First-principles data

| Crystal | Space group | lab value | Theory | Remark | Cell volume per atom [Å3/atom] |
|---|---|---|---|---|---|
| AsF5 | P6_3/mmc | volume = 15.42 Å³/atom (diffraction) | r2SCAN+D4 | - | 14.2 |
| C8H24Ge2InP | P-1 | - | r2SCAN+rVV10 | - | 10.1 |
| Mg2CdSe3 | Immm | - | HSE06 hybrid DFT | - | 21.3 |
| LuBaO6I | P312 | - | MACE-MPA-0 (machine-learned potential) | - | 17.1 |
| C10H12N2O3S | P-1 | - | r2SCAN+rVV10 | - | 9.6 |
| Ag3Ni2La2 | C2/m | - | r2SCAN meta-GGA | - | 20.3 |
| AgSr3SbO6 | R-3c | - | r2SCAN meta-GGA | - | 14.8 |
| CaH2At2 | C2/m | - | r2SCAN+rVV10 | - | 32.0 |
| WZnMg2O6 | R3 | - | r2SCAN meta-GGA | - | 10.7 |
| PdGeAs2 | Pbcn | - | r2SCAN+rVV10 | - | 18.8 |
| TiPdPtGa | F-43m | - | DFT-LDA | - | 14.5 |
| Hf7SiO16 | P-4m2 | - | r2SCAN meta-GGA | - | 10.8 |
| Ag2ThCl6 | Pnnm | - | r2SCAN+rVV10 | - | 26.6 |
| ZnPd12Y4 | Im-3m | - | r2SCAN meta-GGA | - | 17.4 |
| Rb2Ti6O13 | C2/m | - | r2SCAN meta-GGA | - | 13.0 |
| BiFe2NaO6 | R3 | - | SevenNet-0 (machine-learned potential) | doubtful: it relaxed to a cell whose proportions differ from the given one's by over 8% | 12.2 |
| PbSi6C3Ge4 | Imm2 | - | DFT (PBEsol) | - | 17.4 |
| In4Cu2AsPSe4 | C222 | - | DFT (PBEsol) | - | 24.9 |
| Mn2ZnO3 | Imm2 | - | r2SCAN+U | - | 12.8 |
| Na3SbF6 | P2_1/c | - | r2SCAN meta-GGA | - | 14.2 |
| LiMnInF6 | P42nm | - | r2SCAN+U | - | 12.5 |
| MoLa2O6 | Ccce | MoLa2O6 (I-42m): volume = 14.85 Å³/atom (diffraction) | PET-OMat-S (machine-learned potential) | - | 15.3 |
| LiRaAs | P63/mmc | - | r2SCAN+rVV10 | - | 29.0 |
| CsCaCO3F | P-62m | volume = 16.19 Å³/atom (293 K, diffraction) | r2SCAN meta-GGA | - | 16.2 |